formula  symmetry  experimental value  functional  result
monoclinic FeWCl6  Cm  -  r2SCAN+U+rVV10  maximum local magnetic moment 3.97 μB; Js 0.24 T
monoclinic CuAuO2  C2/m  -  DFT-PBE  maximum local magnetic moment 0.11 μB; Js 0.05 T; Fermi-level spin polarization magnitude 48 %
tetragonal CaCo4Be2B2  P-4  -  DFT (r2SCAN)  maximum local magnetic moment 0.75 μB; Js 0.00 T; Fermi-level spin polarization magnitude 0.0 %; energy of the lowest non-ferromagnetic order relative to the ferromagnetic state -28 meV per magnetic atom
tetragonal Heusler Rh2CoSb  -  ordered moment 2.24 μB (tetragonal D022 Heusler, single crystal, for Co, 10 K, single-crystal neutron diffraction), saturation moment per atom 0.65 μB (tetragonal D0_22 Heusler, single crystal, 2 K, magnetometry)  DFT (r2SCAN)  maximum local magnetic moment 1.98 μB; Js 0.44 T; Fermi-level spin polarization magnitude 5 %; energy of the lowest non-ferromagnetic order relative to the ferromagnetic state 85 meV per magnetic atom